[r2SCAN+U] FeInTeO6 (P42nm, #102): K0 = 193 GPa
[DFT-r2SCAN] RhAuSn2 (P21/m): magnetic moment = 0.00 μB/atom
[r2SCAN+rVV10] (11-20)-oriented NaGa3SnP4 surface (P3m1, #156): γ_surf = 1.07 J/m^2
[DFT-r2SCAN] TaVMn2Fe2Ge2 (P-4m2, #115): atomic volume = 13.7 A^3/atom
[BEEF-vdW] BN (Fmm2, #42), +5.4% shear strain between [001] and [010] (remark: doubtful: it relaxed to a cell whose proportions differ from the given one's by over 8%): lowest zone-centre optic mode frequency (negative when imaginary) = 764.7 cm⁻¹
[DFT-HSE06] Zn3BeO4 (I-42m, #121): magnetic moment = 0.00 μB/atom
[r2SCAN+U] VO2 (Pca21, #29): atomic volume = 9.8 A^3/atom; vs measured: VO2 (P21/c): volume 9.84 Å³/atom (diffraction)
[r2SCAN+rVV10] amorphous Sn67Ge18Zn9Al6 oxide (remark: a learned potential made the glass; this method failed its lab check; its conductivities tend to be low): harmonic (Allen-Feldman) thermal conductivity at 600 K = 0.909 W/m-K
[HISS+SOC] ScTi2N3 (P-3m1, #164), on the lattice of ScHf2N3: N(E) within ~0.2 eV of EF = 0.249 states/eV per atom
[DFT-r2SCAN] Hf8Bi (I4/mmm, #139): reflectance at 450 nm = 49 %, reflectance at 550 nm = 52 %, reflectance at 633 nm = 51 %, reflectance at 650 nm = 53 %
[DFT-HSE06] MnIn2SnO6 (R3, #146), +3% biaxial strain in the (10-10) plane: calculated bandgap energy = 1.34 eV
[DFT-r2SCAN] Y6TcO12 (R-3): valence band edge splitting ΔEv between spin channels = 1.11 eV, spin splitting between the conduction band edges = 0.41 eV
[r2SCAN with HSE06 band edges] BaMg3TiN4 (Cm, #8), Dy_Ba, in the growth that favours it most (remark: further charges may be stable): defect formation energy of the +1 charge state for EF at the valence band edge = -0.41 eV, defect formation energy of the -1 charge state for EF at the valence band edge = 5.90 eV
[r2SCAN+rVV10] C6H12N10O3 (P-1, #2): ΔE_hull = 129 meV per atom, energy of cohesion = 4.54 eV per atom, crystallographic density Dx = 1.61 g/cm^3
[DFT-r2SCAN] Sr3Ir2H12 (P-3m1, #164): electron effective mass in the ab plane = 0.78 m_0, conduction-band effective mass along c = 1.3 m_0
[DFT-HSE06] BaGdCuTe2Se (Cmcm, #63): calculated lowest direct bandgap = 1.69 eV, bandgap calculated with spin–orbit coupling (SOC) = 1.07 eV
[DFT-r2SCAN] Ca2GeSi (P21/m): absorption cross section per unit volume of a small sphere in water from 400 to 700 nm = 9.4 μm²/μm³, absorption cross section per unit volume of a small sphere in water from 700 to 1350 nm = 6.6 μm²/μm³
[r2SCAN+U] Ca2MnHfO6 (P21/c, #14): ΔE_hull = 5 meV per atom, crystallographic density Dx = 5.92 g/cm^3, formation energy with SOC = -3.143 eV per atom
[LAK] CaIrAu (Imma, #74) (remark: doubtful: it includes the strain energy of another functional's geometry): formation energy from the elements = -0.48 eV per atom
[r2SCAN with HSE06 band edges] Cu2HfTe2Se (C2/m), Al on Hf's site, in the growth that favours it most: defect formation energy of the 0 charge state for EF at the valence band edge = 1.05 eV, defect formation energy of the -1 charge state for EF at the valence band edge = 1.07 eV
[r2SCAN+rVV10] K2HgBr4 (Pbam, #55): atomic volume = 32.7 A^3/atom
[DFT-r2SCAN] TiNbCuAu (P4mm): shear modulus G = 52.9 GPa, Young's modulus (Y) = 144 GPa, Poisson's ratio σ = 0.36, crystallographic density Dx = 10.5 g/cm^3, bulk modulus = 172 GPa, universal anisotropy index (5G_V/GR + KV/KR − 6) = 3.2
[DFT-r2SCAN] Ca2C (P4/mmm): partial DOS of Ca 3d states at EF per eV and Ca atom = 0.86, partial DOS of C 2p states at EF per eV and C atom = 0.32
[DFT-r2SCAN] Ba2MgPt2 (Immm, #71): average Ba Bader charge = 1.14 e, average Mg Bader charge = 1.29 e, average Pt Bader charge = -1.78 e
[DFT-HSE06] Hf3Pt2Ag3 (P-62m): elastic stiffness constant C33 = 195.3 GPa, elastic stiffness constant C44 = 51.26 GPa, highest Γ-point phonon frequency of the simulation cell = 163.5 cm⁻¹, Hill-averaged Poisson ratio = 0.354, aggregate compressional wave velocity VP = 3.760 km/s, polycrystalline transverse sound velocity = 1.787 km/s
[r2SCAN+U] orthorhombic FeGaO3: crystallographic density Dx = 5.51 g/cm^3, E_compound − E_competing phases = 10 meV per atom; vs measured: density 5.53 g/cm³ (orthorhombic, single crystal, X-ray density, Ga(2-x)Fe(x)O3 with x near 1, X-ray diffraction)
[DFT-r2SCAN] LaY3V4O16 (C222, #21): elastic tensor component C11 = 309 GPa, elastic tensor component C12 = 84.2 GPa, elastic tensor component C13 = 85.3 GPa, elastic tensor component C22 = 153 GPa, elastic tensor component C23 = 127 GPa, elastic tensor component C33 = 156 GPa
[r2SCAN+rVV10] KSnI2Br (P21/m, #11): average K Bader charge = 0.85 e, average Sn Bader charge = 1.03 e, average I Bader charge = -0.61 e, average Br Bader charge = -0.66 e
[DFT-PBEsol] YSc3O6 (R-3, #148) (remark: doubtful): direction-averaged hole mass mh (harmonic mean) = 1.327 m_0
[DFT-r2SCAN] Au5In (P2/m, #10): atomic volume = 18.1 A^3/atom
[DFT-r2SCAN] YLuB2 (P-1): mean separation ⟨d⟩ between lutetium and its 6 closest neighbors = 2.622 Å
[DFT-r2SCAN] Ni9Ge2As (P4/mmm, #123): reflectance at 450 nm = 58 %, reflectance at 550 nm = 67 %, reflectance at 633 nm = 72 %, reflectance at 650 nm = 72 %